| crystal | space group | system | method | remark | result | measured |
|---|---|---|---|---|---|---|
| Fe1 La1 Sn2 | P-1 | - | r2SCAN | - | average volume per atom 25.0 Å³/atom | - |
| Ga1 In1 Te2 | Cm | - | HSE06 | - | highest zone-center phonon frequency of the computed cell 232.5 cm^-1 | - |
| Hg1 Mg1 S2 | I-42d | - | r2SCAN | - | theoretical density 4.951 g cm⁻³; average nearest-neighbor distance 2.477 Å; a-axis lattice constant 5.772 Å; lattice parameter c 11.64 Å; ⟨dNN⟩ (S site, 4-fold coordination) 2.508 Å | - |
| Ag1 S2 Te1 | Pmn2₁ | - | HSE06 | - | computed Eg 0.00 eV | - |
| Na3GaCr2O6 | C2/m | - | r2SCAN + spin-orbit coupling | - | magnetocrystalline anisotropy K 0.23 MJ/m³; MAE 0.087 meV per magnetic atom | - |
| Mn₃Hf in contact with amorphous SiO₂ | - | - | r2SCAN with HSE06 band edges | a learned potential made the glass; doubtful | φBp 5.28 eV | - |
| Ca4LaB3O10 | Cm | at 5 GPa | r2SCAN | - | average volume per atom 12.4 Å³/atom | Ca4LaB3O10 (Cm) at ambient pressure: volume = 13.01 Å³/atom (diffraction) |
| Al1 Hg2 Na1 Te4 | I-42m | - | r2SCAN+rVV10 | - | average volume per atom 34.1 Å³/atom | - |
| Ca4 Zn1 | I4/mmm | - | PET-OMAD-S (machine-learned potential) | - | Voigt–Reuss–Hill shear modulus 13.56 GPa; Young's modulus (Voigt–Reuss–Hill average) 33.71 GPa; elastic modulus C11 45.20 GPa; elastic modulus C12 7.61 GPa; elastic modulus C13 14.99 GPa; elastic modulus C33 31.74 GPa | - |
| As2 Au2 K1 Rb3 | Pm | - | r2SCAN+rVV10 | - | potassium electric field gradient (Vzz) -0.79 ×10²¹ V/m²; asymmetry parameter of the electric field gradient at K 0.65; magnitude of e²qQ/h at the K site 1.15 MHz; highest nuclear quadrupole resonance frequency of potassium 0.616 MHz | - |
| O4 Te1 Zn1 | Pnc2 | - | r2SCAN | - | Fröhlich coupling constant α for electrons 1.16; electron polaron binding energy 78 meV; effective mass of the electron polaron 0.35 m0; Fröhlich coupling constant α for holes 3.39; hole polaron binding energy 230 meV; m_pol (holes) 4.8 m0 | - |
| O7 P2 V1 | Fdd2 | (100) surface plane, O termination above P, from the bulk band edges | r2SCAN+U | - | surface ionisation energy 8.16 eV | - |
| Nb3 Si2 | P4/mbm | - | r2SCAN | - | electron occupation of the 4d subshell per niobium atom 4.4; centre of gravity of the occupied Nb 4d states with respect to the Fermi energy -2.78 eV; electron occupation of the 3p subshell per silicon atom 2.8; centre of gravity of the occupied Si 3p states with respect to the Fermi energy -4.18 eV | - |
| Ca2 Mn1 Rh2 | Immm | - | r2SCAN | - | bulk modulus B0 78 GPa | - |
| Hf3 Ir1 Ni2 | Cmmm | - | r2SCAN | - | L* (CIELAB colour) 73; colour parameter a* -1; b* coordinate in CIELAB colour space 7; colour coordinate C* (CIELAB) 7 | - |
| Cs1 Rb1 Sb2 Zn2 | P-3m1 | - | PBEsol | - | average volume per atom 33.7 Å³/atom | - |
| Cu2 Ge1 O3 | Imm2 | - | r2SCAN | - | average volume per atom 11.8 Å³/atom | - |
| As2 Mg2 Sr1 | P-3m1 | - | r2SCAN + spin-orbit coupling | - | S (undoped, 900 K) -354 μV/K | - |
| Pnma IrGe(101) on Fm-3m LiI(111) | - | - | r2SCAN+rVV10 | - | shortest distance across the interface 2.66 Å; interface dipole Δ 1.41 eV | - |
| K3 Pu2 S6 Ti1 | C2/m | - | r2SCAN | - | titanium electric field gradient (Vzz) 5.48 ×10²¹ V/m²; asymmetry parameter of the electric field gradient at Ti 0.25; magnitude of e²qQ/h at the Ti site 32.7 MHz; highest nuclear quadrupole resonance frequency of titanium 6.96 MHz | - |
| Bi2 Ir2 O7 | Fd-3m | -1.5% biaxial strain in the (111) plane | r2SCAN | - | reflectance at 589 nm 10.13 %; refractive index at 589 nm 1.802; Im(ñ) at 589 nm 0.412; refractive index at 193 nm 1.937; Im(ñ) at 193 nm 1.967 | - |
| As1 P4 Y1 | P2₁/m | - | r2SCAN+rVV10 | - | theoretical density 3.82 g cm⁻³; energy relative to the most stable decomposition products 15 meV per atom; atomization energy per atom 4.25 eV atom⁻¹ | - |
| TmBi2O4Br | P4/mmm | +0.75% biaxial strain in the (001) plane | PBEsol | - | magnetic moment 0.25 Bohr magnetons per atom | - |
| Ca1 Eu4 F10 | Immm | - | r2SCAN | - | energy separation to the next valence band of the same spin 0.00 eV | - |